## PbCuF7 (Imma)
PBE results
largest local moment: 1.00 Bohr magnetons
spontaneous magnetization: 0.00 T
energy by which FM order is favored over the best competing order: -118 meV per magnetic atom

## LaMn2O6Y (Pmc2_1, no. 26)
r2SCAN+U results
largest local moment: 3.35 Bohr magnetons
spontaneous magnetization: 0.78 T
energy by which FM order is favored over the best competing order: 2 meV per magnetic atom

## WMo(PO4)2 (Cm)
r2SCAN results
largest local moment: 1.13 Bohr magnetons

## FeV (Pm-3m, no. 221)
PBE results
largest local moment: 1.16 Bohr magnetons
spontaneous magnetization: 0.39 T
absolute DOS spin polarization at E_F: 64 %
energy by which FM order is favored over the best competing order: 13.2 meV per magnetic atom
observed: ordered moment 1.14 μB (CsCl type, ordered, for Fe, approximate, derived from sublattice moments of 80% ordered sample), net moment 0.41 μB/atom (roughly)